First-principles data

orthorhombic intermetallic Th5Sc3 (Cmmm) | DFT-r2SCAN | cell volume per atom 29.7 Å³/atom
triclinic silver gold cadmium oxide (Ag3AuCd2O8) (P-1) | DFT-r2SCAN | cell volume per atom 12.5 Å³/atom
triclinic NaLa(SO4)2 (sodium lanthanum double sulfate) (P-1) | r2SCAN+rVV10 | cell volume per atom 12.3 Å³/atom [observed: volume 12.27 Å³/atom (diffraction)]
tetragonal PbBiO2I (lead bismuth oxyiodide) (I4mm) | DFT-r2SCAN | cell volume per atom 22.7 Å³/atom